Within MACE-MPA-0 (machine-learned potential), orthorhombic LaLuSe3 in Pnma is found to have a volume per atom of 27.6 Å^3/atom.
Within r²SCAN+rVV10, a random alloy of Ge0.733Cr0.267Te in R3m is found to have a volume per atom of 25.4 Å^3/atom.
Within PET-OMAD-S (machine-learned potential), tetragonal PbTaTi2 in P4/mmm is found to have a volume per atom of 18.3 Å^3/atom.
orthorhombic Ca4Cu3Pt in Pmm2 was studied in r²SCAN, where its volume per atom equals 23.4 Å^3/atom.
rhombohedral ordered ZrSi1.5Ge0.5C2 in R3m (external pressure of 6 GPa) was studied in PBEsol, where its volume per atom equals 13.8 Å^3/atom.
monoclinic F6GdK3 in P21/c was studied in r²SCAN+D3, where its volume per atom equals 18.5 Å^3/atom.
Within PET-MAD-S 1.6+D3(BJ) (machine-learned potential), skippenite (Bi2Se2Te) in R-3m (+3.6% axial strain in the [0001] direction) is found to have a volume per atom of 31.3 Å^3/atom. As measured, unstrained Bi2Se2Te (R-3m) has a volume of 29.43 Å³/atom (diffraction).
CdHgZn2Te4 in Pm (-1.2% biaxial strain in the (001) plane) was studied in HSE06, where its volume per atom equals 31.7 Å^3/atom.
orthorhombic C4GaV6 in Cmcm was studied in r²SCAN, where its volume per atom equals 10.4 Å^3/atom.
orthorhombic BCuSSe in I212121 was studied in PBEsol, where its volume per atom equals 15.1 Å^3/atom.
tetragonal SnF4 (tin(IV) fluoride) in I4/mmm was studied in r²SCAN, where its volume per atom equals 13.1 Å^3/atom. As measured, it has a volume of 13.01 Å³/atom (diffraction).
Within r²SCAN, monoclinic AlGa2 in C2/m is found to have a volume per atom of 17.1 Å^3/atom.
Within r²SCAN, ZrRhGe in P-62m is found to have a volume per atom of 16.6 Å^3/atom.
monoclinic Ag2AsCu2O6 in C2/m was studied in r²SCAN+U, where its volume per atom equals 12.0 Å^3/atom.
Within r²SCAN+rVV10, rhombohedral SeTa in R-3m is found to have a volume per atom of 21.0 Å^3/atom.
monoclinic InP2RbSe7 in C2 was studied in r²SCAN+rVV10, where its volume per atom equals 29.4 Å^3/atom.
cubic AsSr4 in Pm-3m was studied in r²SCAN+rVV10, where its volume per atom equals 47.0 Å^3/atom.
hexagonal Fe3Ge was studied in r²SCAN, where its volume per atom equals 12.3 Å^3/atom. Measurements on Fe3Ge (P63/mmc) find a volume of 12.21 Å³/atom (diffraction).
orthorhombic EuPdTl2 in Cmcm was studied in r²SCAN, where its volume per atom equals 24.9 Å^3/atom. Measurements on it find a volume of 24.55 Å³/atom (diffraction).
Within EAM (force field), orthorhombic MgNiPd3Pt4 in Fmm2 is found to have a volume per atom of 14.8 Å^3/atom.
Within r²SCAN, tetragonal BaCeF8Na2 in I-4m2 is found to have a volume per atom of 15.4 Å^3/atom.
Within r²SCAN, Zr4AsP3 in P-6m2 is found to have a volume per atom of 19.1 Å^3/atom.
Within r²SCAN+rVV10, bct Si in I4/mmm (at 4 GPa) is found to have a volume per atom of 20.3 Å^3/atom. Experiment gives Si (Fd-3m) at ambient pressure a volume of 20.02 Å³/atom (diffraction).
orthorhombic Fe4Pd3Pt in Pmma was studied in r²SCAN, where its volume per atom equals 13.8 Å^3/atom.